Simulation summary

- AgIn0.1Al0.9O2 (R-3m), random alloy: r2SCAN meta-GGA ⟨d<sub>NN</sub>(In–O)⟩ 2.13 Å, ⟨d<sub>NN</sub>(Al–O)⟩ 1.92 Å
- Sr2MnHfS5 (Cmc21), at 600 K: r2SCAN meta-GGA frequency ω at which the normalized cumulative κ<sub>L</sub> of 100 nm grains reaches 50% 46 cm^-1, frequency ω at which the normalized cumulative κ<sub>L</sub> of 100 nm grains reaches 90% 145 cm^-1
- SrPt4B4 (I4/m): r2SCAN meta-GGA Fermi-level density of states g(E<sub>F</sub>) in the presence of SOC 0.22 per eV per atom
- Tl<sub>2</sub>Cr<sub>3</sub>Se<sub>6</sub> (C2/m): r2SCAN meta-GGA Fermi-level density of states g(E<sub>F</sub>) in the presence of SOC 0.27 per eV per atom
- Ba<sub>2</sub>Zn<sub>3</sub>Al (P-6m2): r2SCAN meta-GGA density 4.74 g cm⁻³, energy above the convex hull of competing phases 60 meV atom⁻¹, crystal binding energy relative to isolated atoms 2.21 eV per atom, density of states at the Fermi level 0.69 per eV per atom
- C15 NbCr<sub>2</sub>: SevenNet-l3i5 (machine-learned potential) atomic volume 14.0 Å³/atom; vs experiment: volume 14.13 Å³/atom (diffraction)
- GePb<sub>2</sub>Te<sub>3</sub> (P-3m1), pressurized to 2 GPa: CAM-B3LYP softest optical mode frequency at q = 0 (negative if unstable) -94.63 cm^-1
- La5Ga (C2/m): r2SCAN meta-GGA D(E<sub>F</sub>) 1.07 per eV per atom
- MnInCr<sub>2</sub>O<sub>6</sub> (P1), for T = 300 K: r²SCAN+U phonon frequency below which 50% of the heat is carried 70 cm^-1, phonon frequency below which 90% of the heat is carried 208 cm^-1
- amorphous Nb52Ge24Ti24 oxide: r²SCAN with HSE06's shift (remark: a learned potential made the glass) computed E<sub>g</sub> (Tauc) 4.230 eV, n (λ = 633 nm) 2.092
- PdFeCl4 (I-4), spins parallel: WC highest spin moment of any atom 3.336 μB
- Y<sub>2</sub>I<sub>3</sub> (C2/m): HISS computed largest energy gap near the Fermi level 0.915 eV, computed HOMO-LUMO energy gap ΔE<sub>HL</sub> 0.915 eV
- Bi(SO<sub>4</sub>)F (C2/m): r2SCAN meta-GGA ratio of bulk modulus to shear modulus 4.05, longitudinal elastic wave velocity (v<sub>l</sub>) 4.15 km/s, shear-wave speed c<sub>s</sub> 1.79 km/s, mean acoustic wave velocity 2.02 km/s, characteristic Debye temperature Θ 246 K, theoretical minimum κ<sub>L</sub> 0.72 W/mK
- GaAs<sub>1−x</sub>P<sub>x</sub> (x = 0.875)–In<sub>x</sub>Al<sub>1−x</sub>P (x = 0.0625) heterointerface, (110) orientation, at the in-plane lattice constant of GaP<sub>0.9375</sub>Sb<sub>0.0625</sub>: HSE06 + SOC CBO (second layer relative to the first layer) -0.549 eV, VBO (first layer relative to the second layer) 0.612 eV, computed band gap E<sub>g</sub> of the first layer 2.143 eV, computed band gap E<sub>g</sub> of the second layer 2.207 eV
- WOCl3 (P-421m): r²SCAN+U+rVV10 (remark: the magnetic order is undecided) largest atomic magnetic moment 0.36 μB, saturation magnetic polarisation J<sub>s</sub> 0.00 T, min(E<sub>non</sub>-FM) − E<sub>FM</sub> 0.0 meV per magnetic atom
- Mn2N (C2/m): r2SCAN meta-GGA number of 3d electrons per manganese atom in filled states 5.4, centroid of the occupied Mn 3d PDOS (E<sub>F</sub> = 0) -3.19 eV, number of 2p electrons per nitrogen atom in filled states 4.4, centroid of the occupied N 2p PDOS (E<sub>F</sub> = 0) -5.29 eV
- Pt<sub>2</sub>TiIn (Pmmn): r2SCAN meta-GGA electric field gradient (EFG) V<sub>zz</sub> at titanium nuclei -0.85 ×10²¹ V/m², quadrupole asymmetry parameter for titanium 0.26, magnitude of the Ti quadrupole coupling constant 5.06 MHz, highest nuclear quadrupole resonance frequency of titanium 1.08 MHz, electric field gradient (EFG) V<sub>zz</sub> at indium nuclei -3.53 ×10²¹ V/m², quadrupole asymmetry parameter for indium 0.37
- MoB2S4 (P-6m2), (10-13) surface: r²SCAN+rVV10 (remark: may be polar) surface formation energy 1.22 J m⁻²
- K<sub>2</sub>ReCl<sub>4</sub>F<sub>2</sub> (I4/mmm): r²SCAN+rVV10 average spin moment per Re atom including induced moments 3 μB
- YHgIn<sub>2</sub> (P4/mmm): r2SCAN meta-GGA reflectivity (450 nm) 70 %, reflectivity (550 nm) 74 %, reflectivity (633 nm) 74 %, reflectivity (650 nm) 74 %
- NbSi (P2<sub>1</sub>2<sub>1</sub>2<sub>1</sub>): r2SCAN meta-GGA mean Bader charge on niobium atoms 0.84 e, mean Bader charge on silicon atoms -0.84 e
- disilicon dinitride oxide (Cmc2<sub>1</sub>), Ru<sub>Si</sub>: r²SCAN with HSE06 band edges PL FWHM (300 K, hole capture, initial charge -1) 0.74 eV
- YAgCuSn (F-43m): DFT (PBEsol) (remark: doubtful) avg. Fermi velocity v<sub>F</sub> 8.427 10⁵ m/s
- Zn2In2O5 (R3m): r2SCAN meta-GGA NN Zn–O separation 1.95 Å, NN In–O separation 1.98 Å
- YTiGe<sub>3</sub> (P6<sub>3</sub>/mmc): r2SCAN meta-GGA reflectivity (450 nm) 54 %, reflectivity (550 nm) 50 %, reflectivity (633 nm) 49 %, reflectivity (650 nm) 50 %
- CaLa<sub>2</sub>PtO<sub>6</sub> (P2<sub>1</sub>/c): r2SCAN meta-GGA bulk elastic modulus 151 GPa
- LaTiIr2Zn (I-4m2): r2SCAN meta-GGA D(E<sub>F</sub>) 0.48 per eV per atom
- BaTe<sub>5</sub> (Cmmm): r²SCAN+rVV10 closest Te–Te contact distance 3.03 Å, NN Ba–Te separation 3.57 Å
- inverse Heusler Fe<sub>2</sub>CoGe, uniaxial [001] strain of +1%: DFT (PBEsol) computed E<sub>gap</sub> 0.00 eV
- NiPdZnGa (P4mm): r2SCAN meta-GGA D(E<sub>F</sub>) 0.41 per eV per atom
- CaZnSi<sub>2</sub>O<sub>6</sub> clinopyroxene, N<sub>O</sub>, 8f site, fractional coordinates 0.15, 0.02, 0.01: r²SCAN with HSE06 band edges free-to-bound emission linewidth at room temperature (electron capture in charge state 0) 0.83 eV
- tellurium tetrafluoride (C2/c): HSE06 hybrid DFT computed minimum vertical gap between the valence and conduction bands 5.53 eV, computed E<sub>g</sub>^SOC 5.50 eV, computed smallest direct gap including spin–orbit coupling (SOC) 5.50 eV